First-principles data

compound, symmetry, case, measured, method, remark, result
EuIr2Ge2, I4/mmm, -, -, DFT (r2SCAN), -, ρ 12.34 g/cc; energy above the lowest-energy combination of other phases -107 meV/atom; cohesive energy (E_coh) 5.62 eV atom⁻¹; density of states at the Fermi level 0.47 per eV per atom
Ba2MnAlAsO3, P4/nmm, -, -, DFT (r2SCAN), -, maximum atomic magnetic moment μ_max 3.76 μ_B; spontaneous magnetization 0.00 T; min(E_non-FM) − E_FM -560 meV per magnetic atom
AgAu₂Sn, No. 187, -, -, DFT (r2SCAN), -, ab-plane ρ × λ 10.17 10⁻¹⁶ Ω m²; c-axis resistivity scaling figure of merit (ρ_0λ) 8.807 10⁻¹⁶ Ω m²
CrAsO4, Pnma, -, -, r2SCAN+U, the magnetic order is undecided, total magnetic moment per atom 0.50 Bohr magnetons per atom
Mg3ZnS4, P-43m, -, -, DFT (PBEsol), -, cell volume per atom 21.7 Å^3/atom
RaMn2Bi2, I4/mmm, "double counting: following, kelvin: 600", -, "PBEsol+DMFT at 600 K, paramagnetic", -, largest long-lived local moment along one axis in paramagnetic DMFT 4.7 μ_B; largest instantaneous local magnetic moment along one axis from DMFT 4.74 μ_B
KS₆TaTi₂, No. 162, -, -, r2SCAN+rVV10, -, total magnetic moment per atom 0.00 Bohr magnetons per atom
marcasite-type As₂Ru, -, -, "density = 8.364 g/cm³ (loellingite, 298 K)", DFT (PBE), -, ρ 8.09 g/cc; energy above the lowest-energy combination of other phases -126 meV/atom; cohesive energy (E_coh) 4.61 eV atom⁻¹
Hg3SnF6, C2/m, -, -, r2SCAN with independent particles and HSE06's gap, -, high-frequency dielectric constant ε_∞ in the independent-particle approximation 4.15; Abbe coefficient 6.4; polarization-dependent absorption edge shift 0.11 eV; maximum theoretical power conversion efficiency (PCE) of a solar absorber layer 500 nm thick 2.5 %; α at λ = 589 nm 0.00 per μm
MgZnSe2, P3m1, -, -, LDA (VWN), -, calculated lowest direct bandgap 1.450 eV
antifluorite K₂Se, No. 225, -, volume = 37.69 Å³/atom (diffraction), PW91, -, cell volume per atom 38.2 Å^3/atom
GaIr₃SiY, No. 187, -, -, DFT (r2SCAN), -, ρ 12.77 g/cc; energy above the lowest-energy combination of other phases 44 meV/atom; cohesive energy (E_coh) 6.37 eV atom⁻¹; density of states at the Fermi level 0.35 per eV per atom
ordered Sn₀.₂₅Si₀.₂₅Ge₀.₅, No. 115, -, -, hybrid DFT (HSE06), -, calculated lowest direct bandgap 0.704 eV
(110) zinc blende ClCu surface, No. 216, d_slab = 16.8 Å, -, DFT (PBEsol), "doubtful: the cells may differ in a second way, such as a distortion that only some of them made, so their differences needn't come from the stated change", surface electron affinity 4.04 eV
Al₂CrO₆, No. 160, -, -, DFT (r2SCAN), -, ρ 3.24 g/cc; cohesive energy (E_coh) 5.58 eV atom⁻¹
AuScSi, No. 187, -, -, DFT (r2SCAN), -, spectral width of the hyperbolic region 0.00 eV; C* 1; CIELAB L* 77; CIELAB a* 1; CIELAB yellow-blue coordinate b* 0.00; flat-surface solar absorptance 47 %